DFT results

Sc2TeSe2 (Immm) | first-order quasi-harmonic phonons in HSE06 (with r2SCAN's k-mesh correction) | mean linear thermal expansivity α_V/3 at 300 K from HSE06: 10.7 10⁻⁶/K | linear expansion coefficient α averaged over 300–1000 K with the HSE06 hybrid functional: 11.1 10⁻⁶/K | average Grüneisen parameter at 300 K (HSE06): 0.96 | (∂P/∂T)_V at 300 K (HSE06): 1.40 MPa/K | HSE06-calculated bulk modulus in the Reuss approximation at T = 300 K: 43.0 GPa | HSE06 isobaric heat capacity at 300 K: 119.5 J/(mol K)
ilmenite-type MgGeO3 (R-3) | first-order quasi-harmonic phonons in HSE06 (with r2SCAN's k-mesh correction) | mean linear thermal expansivity α_V/3 at 300 K from HSE06: 7.3 10⁻⁶/K | linear expansion coefficient α averaged over 300–1000 K with the HSE06 hybrid functional: 9.2 10⁻⁶/K | average Grüneisen parameter at 300 K (HSE06): 1.31 | (∂P/∂T)_V at 300 K (HSE06): 3.94 MPa/K | HSE06-calculated bulk modulus in the Reuss approximation at T = 300 K: 177.8 GPa | HSE06 isobaric heat capacity at 300 K: 89.0 J/(mol K) [observed: linear thermal expansion coefficient 7.77 10⁻⁶/K (333 K, X-ray powder diffraction), bulk modulus 195 GPa (ilmenite, powder, isothermal, diamond anvil cell XRD)]
Mg4Si6O6N6Te (P-43m) | first-order quasi-harmonic phonons in HSE06 (with r2SCAN's k-mesh correction) | mean linear thermal expansivity α_V/3 at 300 K from HSE06: 3.6 10⁻⁶/K | linear expansion coefficient α averaged over 300–1000 K with the HSE06 hybrid functional: 5.1 10⁻⁶/K | average Grüneisen parameter at 300 K (HSE06): 0.68 | (∂P/∂T)_V at 300 K (HSE06): 1.29 MPa/K | HSE06-calculated bulk modulus in the Reuss approximation at T = 300 K: 118.4 GPa | HSE06 isobaric heat capacity at 300 K: 366 J/(mol K)
zircon (ZrSiO4) | first-order quasi-harmonic phonons in HSE06 (with r2SCAN's k-mesh correction) | mean linear thermal expansivity α_V/3 at 300 K from HSE06: 2.9 10⁻⁶/K | linear expansion coefficient α averaged over 300–1000 K with the HSE06 hybrid functional: 4.0 10⁻⁶/K | average Grüneisen parameter at 300 K (HSE06): 0.76 | (∂P/∂T)_V at 300 K (HSE06): 1.91 MPa/K | HSE06-calculated bulk modulus in the Reuss approximation at T = 300 K: 217.6 GPa | HSE06 isobaric heat capacity at 300 K: 99.6 J/(mol K) [observed: linear thermal expansion coefficient 4.2 10⁻⁶/K (zircon, 273 to 1273 K, mean linear coefficient), Grüneisen parameter 0.89 (zircon, from thermal expansion, bulk modulus and specific heat, from elastic constants), bulk modulus 233.3 GPa (zircon, 293 K, resonant ultrasound spectroscopy), heat capacity 98.7 J/(mol K) (298.15 K, evaluated compilation)]